Computed values

| Formula | Space group | Case | experimental value | Functional | Volume [Å^3/atom] |
|---|---|---|---|---|---|
| CrMn₂Te₄ | No. 74 | - | - | r2SCAN+rVV10 | 25.5 |
| ZnAg₂ | No. 139 | no spin | - | r²SCAN | 16.1 |
| Au₄MnZr | No. 123 | - | - | r²SCAN | 17.9 |
| As₄Te₃S₃ | No. 26 | - | - | HSE06+D3 | 23.3 |
| Sr3Ge2O7 | I4/mmm | - | - | r²SCAN | 12.1 |
| InNb₆Mo | No. 200 | - | - | r²SCAN | 18.1 |
| B2 RuZr | - | - | volume 17.21 Å³/atom (diffraction) | r2SCAN-L | 17.5 |
| UCrSr₂O₆ | No. 14 | - | - | r2SCAN+U | 13.5 |
| Co6C9Te8 | P-3m1 | - | - | r²SCAN | 17.0 |
| Pb2HgSeTe2 | I4/mmm | - | - | r²SCAN | 32.2 |
| UBr₃F | No. 12 | - | - | r2SCAN+rVV10 | 29.2 |
| AgCsC₂ | No. 131 | - | - | GGA-PBEsol | 29.1 |